Reported measurements

Experiments find that SmOF (rhombohedral, R-3m, Z = 6, hexagonal axes) has a unit cell volume of 257 Å³.

Experiment gives KAl3(SO4)2(OH)6 (alunite, R-3m, hexagonal axes, Z = 3, synthesized at 450 C, 105% of stoichiometric water) a unit cell volume of 732 Å³.

Experiments find that C12H12Br6N6Re (P-1, 37 atoms per cell, 287 K, diffraction) has a unit cell volume of 499 Å³.

Experiment gives ThSb (rock-salt, Fm-3m, 8 atoms per cell) a unit cell volume of 252 Å³.

Experiment gives Zn3In2S6 (P3m1, 11 atoms per cell, X-ray diffraction) a unit cell volume of 245 Å³.

Experiment gives Tl2SnTe5 (tetragonal, I4/mcm, Z = 4) a unit cell volume of 1050 Å³.

Experiment gives Ba2AlH7 (C2/c, Z = 8, diffraction) a unit cell volume of 1130 Å³.

Experiments find that Ti2O3 (corundum type, R-3c, hexagonal axes, 30 atoms per cell, 868 K) has a unit cell volume of 318 Å³.

Experiments find that KCo2Se2 (I4/mmm, 10 atoms per cell, synchrotron powder diffraction) has a unit cell volume of 204 Å³.

Experiment gives TmMnO3 (hexagonal ferroelectric, P63cm, Z = 6, powder, 300 K, diffraction) a unit cell volume of 366 Å³.

Experiment gives MnBi (NiAs type, P63/mmc, Z = 2) a unit cell volume of 98 Å³.

Experiment gives NiAl2O4 (spinel, Fd-3m, Z = 8) a unit cell volume of 521 Å³.

Experiment gives C10H12Br2CuN4O2 (P-1, 31 atoms per cell, 123 K, diffraction) a unit cell volume of 336 Å³.

Experiments find that TlF3 (Pnma, Z = 4, diffraction) has a unit cell volume of 196 Å³.

Experiment gives Ni2MgSn (L2_1, Fm-3m, 16 atoms per cell) a unit cell volume of 227 Å³.

Experiment gives USi3 (Cu3Au type, Pm-3m, Z = 1) a unit cell volume of 66 Å³.